Simulation summary

When Hf in Im-3m is calculated with DFT-PBE, the electronic DOS in a window of about ±0.2 eV centered on the Fermi energy is 1.754 states/eV per atom and the avg. Fermi velocity v<sub>F</sub> is 4.176 10⁵ m/s.
When YGaN<sub>2</sub> in P3m1 (-2.25% biaxial strain parallel to (11-20)) is calculated with DFT-PBEsol, the computed direct band gap is 0.960 eV.
We ran rev-vdW-DF2 on a sheet of r-BN in R3m (1 layer) and found that its cleavage energy E<sub>cl</sub> is 0.34 J/m^2.
When ordered Ga<sub>0.5</sub>Al<sub>0.5</sub>P in R3m is calculated with TPSS, the hole eff. mass (directional harmonic avg.) is 0.272 m_0.
When MgGeN2 in R-3m is calculated with PET-OMat-S (machine-learned potential), the average volume per atom is 9.7 Å3/atom.
When KSnSb in P63mc is calculated with DFT-HSE06, the computed smallest direct gap is 0.71 eV, the density ρ is 4.19 g/cc and the E<sub>hull</sub> (compound itself excluded from the hull) is -38 meV atom⁻¹.
When LaLiSi<sub>3</sub> in I4mm is calculated with DFT-r2SCAN, the heat of formation is -0.34 eV atom⁻¹.
We ran DFT-r2SCAN on RbGaO2 in Cmce (no spin) and found that its computed smallest direct gap is 3.58 eV.
When Ni<sub>3</sub>Y<sub>2</sub>S<sub>2</sub> in R-3m is calculated with DFT-PBEsol, the average volume per atom is 16.3 Å3/atom.
When RbSn2(PO4)3 (R-3) is measured, the volume is 13.39 Å³/atom (293 K, diffraction). When RbSn<sub>2</sub>(PO<sub>4</sub>)<sub>3</sub> in R-3c is calculated with DFT-r2SCAN, the average volume per atom is 13.9 Å3/atom.
When YMg<sub>5</sub>Pt in P4/mmm (wavelength: 633, thickness: 10) is calculated with PBEsol, for the best-conducting or the mean polarisation, the lowest plasmon energy for the most conductive or the average polarisation is 11.57 eV.
When ZnIn2SnN4 in Pc is calculated with Boltzmann equation in r2SCAN, the coherence fraction κ<sub>C</sub>/(κ<sub>P</sub> + κ<sub>C</sub>) at 300 K from r2SCAN BTE calculations is 0.0 %, the κ<sub>l</sub>,avg at T = 300 K (r²SCAN) is 45.3 W/mK, the highest-to-lowest directional ratio of lattice thermal conductivity κ<sub>l</sub> at 300 K obtained by solving the BTE with r2SCAN force constants is 1.16, the lattice thermal conductivity along the least conductive direction at 300 K (BTE, r2SCAN) is 42.89 W/mK and the mean relative spectral width of the phonon modes at 300 K from Boltzmann transport theory at the r²SCAN level is 0.4 %.
We ran DFT-r2SCAN on SrLaVTcO<sub>6</sub> in P2<sub>1</sub> and found that its density ρ is 6.43 g/cc and its E<sub>coh</sub> is 6.24 eV atom⁻¹.
When Heusler InCu₂Sm is calculated with the free ion's multiplets, the 300 K effective moment of the f-block ion in the free-ion limit is 1.6 μ_B.
When NbWSi<sub>4</sub> in P4/mmm (same cell size and shape as VWSi<sub>4</sub>) is calculated with DFT-r2SCAN (remark: doubtful), the Drude plasma frequency for light polarized along c is 2.581 eV.
When the (111) face of LuRu<sub>3</sub>C in Pm-3m is calculated with DFT-r2SCAN, the specific surface energy is 2.53 J/m^2.